DFT results

When neptunium sesquicarbide [I-43d, No. 220] is calculated with r2SCAN, the field gradient Vzz (C) is -2.65 ×10²¹ V/m² and the field gradient's asymmetry (C) is 0.51.
When C<sub>4</sub>H<sub>11</sub>AuBIN<sub>2</sub> [P-1, No. 2] is calculated with r2SCAN+rVV10 shifted to the HSE06 gap, the computed onset above band gap is 0.05 eV, the onset of direct absorption at 10 per μm is 2.64 eV, the direct absorption at 589 nm is 0.00 per μm and the efficiency of an ideal solar cell 0.5 μm thick by direct absorption is 10.3 %.
We ran r2SCAN on RhPtZnAl [P4mm] (remark: elastically unstable) and found that its density is 11.8 g/cm³.
When Cr<sub>2</sub>ZrSe<sub>4</sub> [C2/m, No. 12] is calculated with r2SCAN, the energy of formation is -1.05 eV per atom.
We ran r2SCAN+rVV10 shifted to the HSE06 gap on C<sub>19</sub>H<sub>20</sub>O [Cmc2<sub>1</sub>, No. 36] and found that its onset of direct absorption at 1 per μm is 4.38 eV, its computed onset above band gap is 0.00 eV, its onset of direct absorption at 10 per μm is 4.38 eV, its direct absorption at 589 nm is 0.00 per μm and its efficiency of an ideal solar cell 0.5 μm thick by direct absorption is 0.0 %.
When SrSn<sub>3</sub>S<sub>4</sub> [R3m, No. 160] (carriers: holes) is calculated with a model fitted to full electron-phonon transport (PBEsol, on bands fitted to HSE06's, with spin-orbit coupling), the best power factor with holes, as a mean over directions, by a model fitted to full matrix elements is 5.1 μW/(cm K²).
We ran r2SCAN+rVV10 on a film of SiO<sub>2</sub> (101) [P4<sub>1</sub>2<sub>1</sub>2] on hexagonal GaN (11-20), lattice match 2 and found that its shortest distance across is 1.75 Å.
We ran r2SCAN on Mg<sub>8</sub>Ga<sub>3</sub>Sn<sub>2</sub> [Cmmm, No. 65] and found that its energy of formation is -0.14 eV per atom.
When Tb<sub>2</sub>CuGe<sub>4</sub>O<sub>12</sub> [P-1, No. 2] is calculated with r2SCAN, the shear modulus is 43.4 GPa, the Young's modulus is 114 GPa, the Poisson ratio is 0.31, the density is 5.68 g/cm³, the hydrostatic bulk modulus is 94.1 GPa and the universal anisotropy index is 1.1.
When Sc3CF3 [R-3] is calculated with r2SCAN+rVV10, the elastic constant (C11) is 212 GPa, the elastic constant (C12) is 76.7 GPa, the elastic constant (C13) is 75.9 GPa, the elastic constant (C33) is 58.1 GPa, the elastic constant (C44) is 68.1 GPa and the elastic constant (C14) is -2.8 GPa.
As measured, unstrained TaNO (P21/c) has a volume of 10.76 Å³/atom (diffraction). When TaNO [I4<sub>1</sub>md, No. 109] ((001) plane strained biaxially by -0.75%) is calculated with PET-OMAD-S (machine-learned potential), the volume is 12.9 Å³ per atom.
When Na<sub>3</sub>Sc<sub>2</sub>PuSe<sub>6</sub> [C2/m, No. 12] is calculated with r2SCAN, the hole mass (along b) is 2.2 m_e, the hole mass (along a) is 6.0 m_e and the hole mass (normal to the ab plane) is 48 m_e.
We ran HSE06 on HfPtSi [F-43m, No. 216] and found that its computed band gap is 1.83 eV.
When SrNi2Si2 [I4/mmm] (-2.4% biaxial strain in the (001) plane) is calculated with MS0, the density of states within about 0.2 eV of the Fermi level is 0.557 states/eV per atom, the energy relative to the unstrained cell is 9.869 meV/atom and the mean in-plane stress, positive in tension is -4.046 GPa.
We ran HSE06 on an Al–Al defect pair (Al<sub>Si</sub>–Al<sub>Si</sub>) in alpha-quartz silicon(IV) oxide [P3<sub>2</sub>21, No. 154] and found that its net spin moment (charge -2) is 0 μB.
We ran r2SCAN on YZr<sub>3</sub>Co<sub>8</sub> [R3m, No. 160] and found that its resistivity times mean free path along worst axis is 23.4 ×10⁻¹⁶ Ω m² and its spin polarisation of current is 30 %.